Sr3AsP2 (space group P-62m) by r2SCAN+rVV10 -> elastic constant (C11) 84.3 GPa, elastic constant (C12) 34.3 GPa, elastic constant (C13) 26.6 GPa, elastic constant (C33) 84.6 GPa, elastic constant (C44) 29.9 GPa
Li8Bi2PdO10 (space group C2/m) by DFT-r2SCAN -> elastic constant (C11) 135 GPa, elastic constant (C12) 45.5 GPa, elastic constant (C13) 36.8 GPa, elastic constant (C22) 204 GPa, elastic constant (C23) 41.1 GPa, elastic constant (C33) 166 GPa
ordered Ga0.2Al0.8Sb (space group Imm2) by r2SCAN+rVV10 and r2SCAN -> elastic constant (C44) 41.5 GPa, elastic constant (C55) 41.6 GPa, elastic constant (C66) 22.8 GPa
CaO2 (space group C2/c) by DFT-r2SCAN -> elastic constant (C46) 3.3 GPa
NaCaB5O9 (space group P2_1/c) by DFT-r2SCAN -> elastic constant (C44) 28.9 GPa, elastic constant (C55) 24.2 GPa, elastic constant (C66) 39.7 GPa, elastic constant (C15) 20.5 GPa, elastic constant (C25) 1.2 GPa, elastic constant (C35) -6.5 GPa
T2-molybdenum borosilicide by DFT-r2SCAN -> elastic constant (C11) 501 GPa, elastic constant (C12) 173 GPa, elastic constant (C13) 199 GPa, elastic constant (C33) 422 GPa, elastic constant (C44) 176 GPa, elastic constant (C66) 148 GPa; vs lab value: C11 = 480 GPa (single crystal), C12 = 166 GPa (single crystal), C13 = 197 GPa (single crystal), C33 = 415 GPa (single crystal), C44 = 174 GPa (single crystal), C66 = 143 GPa (single crystal)
double perovskite CaMnTi2O6 (space group P4_2mc) by r2SCAN+U and HSE06 -> elastic constant (C11) 357 GPa, elastic constant (C12) 118 GPa, elastic constant (C13) 120 GPa, elastic constant (C33) 264 GPa, elastic constant (C44) 103 GPa, elastic constant (C66) 108 GPa
Ca8Pt2Cu (space group Cm) by DFT-r2SCAN -> elastic constant (C46) 3.6 GPa
Zr4AuN2 (space group Cmcm) by DFT-r2SCAN -> elastic constant (C44) 73.4 GPa, elastic constant (C55) 118 GPa, elastic constant (C66) 117 GPa
HfTaCr (space group Imma) by DFT-r2SCAN -> elastic constant (C44) 59.2 GPa, elastic constant (C55) 39.6 GPa, elastic constant (C66) 55.8 GPa
Ru2ZnSn (space group Fm-3m) by DFT-r2SCAN -> elastic constant (C11) 286 GPa, elastic constant (C12) 162 GPa, elastic constant (C44) 112 GPa
L12 Co3Pt by DFT-r2SCAN -> elastic constant (C11) 273 GPa, elastic constant (C12) 176 GPa, elastic constant (C44) 163 GPa
Au6InSb (space group I4/mmm) by DFT-r2SCAN -> elastic constant (C11) 140 GPa, elastic constant (C12) 74.1 GPa, elastic constant (C13) 102 GPa, elastic constant (C33) 232 GPa, elastic constant (C44) 16.5 GPa, elastic constant (C66) 9.0 GPa
Zr10C9 (space group C2/c) by DFT-r2SCAN -> elastic constant (C11) 409 GPa, elastic constant (C12) 105 GPa, elastic constant (C13) 106 GPa, elastic constant (C22) 413 GPa, elastic constant (C23) 102 GPa, elastic constant (C33) 415 GPa
MgCo3FeO8 (space group C2/m) by r2SCAN+U -> elastic constant (C44) 48.0 GPa, elastic constant (C55) 43.1 GPa, elastic constant (C66) 112 GPa, elastic constant (C35) -0.7 GPa
Ba2Mg3InGe4 (space group P-4m2) by DFT-r2SCAN -> elastic constant (C11) 83.4 GPa, elastic constant (C12) 32.8 GPa, elastic constant (C13) 25.7 GPa, elastic constant (C33) 94.8 GPa, elastic constant (C44) 33.4 GPa, elastic constant (C66) 24.8 GPa
AgZn2GaSe4 (space group Pm) by DFT-r2SCAN -> elastic constant (C44) 17.1 GPa, elastic constant (C55) 17.6 GPa, elastic constant (C66) 17.3 GPa, elastic constant (C15) 1.2 GPa, elastic constant (C25) 0.0 GPa, elastic constant (C35) 1.4 GPa
CaPt8P2 (space group C2/m) by DFT-r2SCAN -> elastic constant (C11) 254 GPa, elastic constant (C12) 162 GPa, elastic constant (C13) 174 GPa, elastic constant (C22) 251 GPa, elastic constant (C23) 158 GPa, elastic constant (C33) 271 GPa
La5Mg8Sn8 (space group C2/m) by DFT-r2SCAN -> elastic constant (C44) 43.9 GPa, elastic constant (C55) 33.1 GPa, elastic constant (C66) 35.1 GPa, elastic constant (C15) -11.4 GPa, elastic constant (C25) 6.4 GPa, elastic constant (C35) -1.2 GPa
Pd6In2Sb (space group P-62m) by DFT-r2SCAN -> elastic constant (C11) 205 GPa, elastic constant (C12) 136 GPa, elastic constant (C13) 121 GPa, elastic constant (C33) 124 GPa, elastic constant (C44) 46.2 GPa
BiSe2 (space group C2/m) by r2SCAN+rVV10 -> elastic constant (C44) 3.5 GPa, elastic constant (C55) 12.7 GPa, elastic constant (C66) 20.9 GPa, elastic constant (C15) 3.3 GPa, elastic constant (C25) -4.5 GPa, elastic constant (C35) 6.8 GPa
La2SbO (space group P4/nmm) by r2SCAN+rVV10 -> elastic constant (C11) 121 GPa, elastic constant (C12) 82.5 GPa, elastic constant (C13) 32.6 GPa, elastic constant (C33) 162 GPa, elastic constant (C44) 28.2 GPa, elastic constant (C66) 63.5 GPa
Hf2ZrCoCu2Al3 (space group Amm2) by DFT-r2SCAN -> elastic constant (C44) 66.0 GPa, elastic constant (C55) 114 GPa, elastic constant (C66) 111 GPa
NaC3H2O3N3·H2O (space group P-1) by r2SCAN+rVV10 -> elastic constant (C45) 1.0 GPa, elastic constant (C46) -8.4 GPa, elastic constant (C56) 0.3 GPa